Calculated properties

[GGA-PBE] ZnSe (zinc selenide), (110)-oriented surface, thickness t = 6.0 Å: surface ionization energy = 5.55 eV; vs expt.: surface ionisation energy 6.82 eV ((110) face)
[r²SCAN] KCr2O4 (potassium chromium oxide) [P21/m]: crystal density = 3.72 g/cm^3, E_coh = 5.00 eV atom⁻¹, electronic density of states at the Fermi level N(EF) = 0.56 per eV per atom
[r²SCAN] VW2AlB4 (vanadium tungsten aluminum boride) [Pmmm], spin polarisation off: shear modulus G = 181 GPa, Young's modulus = 447 GPa
[GGA-PBE] B2 ZnY [Pm-3m]: near-Fermi-level density of states (DOS, window half-width ≈ 0.2 eV) = 1.153 states/eV per atom, average band velocity magnitude at EF = 2.889 10⁵ m/s, isotropically averaged Drude plasma energy = 4.162 eV, orientation-averaged ρλ product = 10.06 10⁻¹⁶ Ω m²
[r2SCAN+rVV10] ReRhAs2Te2 [P21212]: E_f = -0.28 eV atom⁻¹
[r²SCAN] K2S2O7 [P1]: atomic volume = 16.2 Å³/atom; vs expt.: K2S2O7 (C2/c): volume 14.95 Å³/atom (diffraction)
[GGA-PBE] ordered PbS0.5Se0.5 [P4/nmm], (100)-oriented surface, thickness t = 8.6 Å: E_vac − E_CBM = 3.47 eV
[SevenNet-l3i5 (machine-learned potential)] NiAs-type SnCu [P63/mmc], at 6 GPa: lowest optical phonon frequency at Γ (imaginary shown as negative) = 109.3 cm⁻¹
[GGA-PBE] B1 RbCl, P = 2 GPa (remark: without LO-TO splitting): top zone-centre optical mode = 132 cm⁻¹; vs expt.: RbCl (Fm-3m): highest zone-centre phonon 118 cm⁻¹ (film, far-infrared transmission)
[PBE+D3(BJ)] BiSb3SeTe5 [Cm], sheet, 1 layer: calculated VBM–CBM gap = 0.79 eV
[PET-OMAD-S+D3(BJ) (machine-learned potential)] AgNO2 [Imm2], 2D form, layer count 5: energy of cleavage = 0.56 J m-2
[GGA-PBEsol] Ge2N2O [Cmc21], (010)-oriented surface, thickness t = 8.8 Å: E_vac − E_CBM = 5.10 eV